First-principles data

When orthorhombic Ca2BN2H (Pnma) is calculated with an estimate of Ce³⁺'s light (PBEsol ΔSCF and a learned potential's force constants, scaled to measurement), the predicted energy of the 5d–4f luminescence of Ce³⁺ is 1.95 eV.